Computed values

When lanthanum dicyanamide in Cmcm is calculated with r2SCAN+U ΔSCF, scaled to measurement, the estimated lowest 4f→5d absorption energy of Ce³⁺ is 3.68 eV. When Li3SrAlO4 in P-1 is calculated with PBEsol ΔSCF, scaled to measurement, the estimated lowest 4f→5d absorption energy of Ce³⁺ is 2.84 eV. When Rb2LiGdH6 in Fm-3m is calculated with PBEsol ΔSCF, scaled to measurement, the estimated lowest 4f→5d absorption energy of Ce³⁺ is 2.37 eV. When CaLa2Gd2MgSi2O12 in I41/acd is calculated with r2SCAN+U ΔSCF, scaled to measurement, the estimated lowest 4f→5d absorption energy of Ce³⁺ is 2.68 eV. We ran r2SCAN+U ΔSCF, scaled to measurement on Ba7SiO4(BO3)3Br in P63mc (remark: in a strongly distorted host) and found that its estimated lowest 4f→5d absorption energy of Ce³⁺ is 3.61 eV. When Gd4LuSc3O12 in P-1 (site: Gd1) is calculated with PBEsol ΔSCF, scaled to measurement, the estimated lowest 4f→5d absorption energy of Ce³⁺ is 2.32 eV. We ran PBEsol ΔSCF, scaled to measurement on Sr2Si5N8 in Pnma and found that its estimated lowest 4f→5d absorption energy of Ce³⁺ is 3.00 eV. We ran r2SCAN+U ΔSCF, scaled to measurement on B1 calcium monosulfide and found that its estimated lowest 4f→5d absorption energy of Ce³⁺ is 2.60 eV. When Ca2YB2N4Cl in P-3m1 is calculated with PBEsol ΔSCF, scaled to measurement, the estimated lowest 4f→5d absorption energy of Ce³⁺ is 2.70 eV. When Cs2NaLuH6 in Fm-3m is calculated with PBEsol ΔSCF, scaled to measurement, the estimated lowest 4f→5d absorption energy of Ce³⁺ is 2.43 eV.